DFT results

NbAu3 [I4/mmm] was studied in r2SCAN+rVV10, where its net spin moment equals 0.00 μB per atom.
face-centered cubic platinum was studied in r2SCAN+rVV10, where its atomic volume equals 15.1 Å³/atom. In experiments on Pt (Fm-3m), the volume is 15.08 Å³/atom (diffraction).
CaSc4Al5 [P4/mmm] was studied in r²SCAN, where its average QTAIM atomic volume of Ca equals 14.7 Å^3, its average QTAIM atomic volume of Sc equals 12.7 Å^3 and its average QTAIM atomic volume of Al equals 27.4 Å^3.
Rh5Cd [P4/mmm] (uniaxially strained by +2.4% along [110]) was studied in TASK, where its electronic density of states near the Fermi level (within about 0.2 eV) equals 1.267 states/eV per atom.